Lattice constant a: calculated and measured

ScCuSn (P63mc)
- expt.: 4.388 Å (powder and single-crystal XRD)
- calculated, r2SCAN meta-GGA: 4.379 Å

Cu2HfP2 (P-3m1)
- expt.: 3.799 Å (powder)
- calculated, GGA-PBEsol: 3.76 Å
- calculated, r2SCAN meta-GGA: 3.781 Å

K2NiF4-type Rb2MgF4 (I4/mmm)
- expt.: 4.055 Å (K2NiF4 type)
- calculated, GGA-PBEsol: 4.054 Å
- calculated, r2SCAN meta-GGA: 4.043 Å
- calculated, HSE06 hybrid DFT: 4.083 Å

GdAl3B4O12 (R32)
- expt.: 9.301 Å (diffraction)
- calculated, PBE+U: 9.385 Å

Rb2UO4 (I4/mmm)
- expt.: 4.345 Å (tetragonal)
- calculated, HSE06 hybrid DFT: 4.359 Å
- calculated, r2SCAN meta-GGA: 4.363 Å
- calculated, GGA-PBEsol: 4.331 Å

LiCu2Sn (P63/mmc)
- expt.: 4.307 Å (powder X-ray diffraction)
- expt.: 4.303 Å (ReB3 type superstructure, X-ray powder diffraction)
- calculated, DFT-LDA: 4.207 Å

BaNi2As2O8 (R-3)
- expt.: 4.94 Å (4.2 K)
- expt.: 4.945 Å (diffraction)
- calculated, GGA-PBEsol: 4.934 Å
- calculated, r2SCAN meta-GGA: 4.947 Å
- calculated, PBE+U: 5.021 Å
- calculated, HSE06 hybrid DFT: 4.95 Å

stillwellite-type CaBPO5
- expt.: 6.68 Å (Rietveld refinement of powder X-ray data)
- expt.: 6.684 Å (powder X-ray diffraction)
- calculated, r2SCAN meta-GGA: 6.626 Å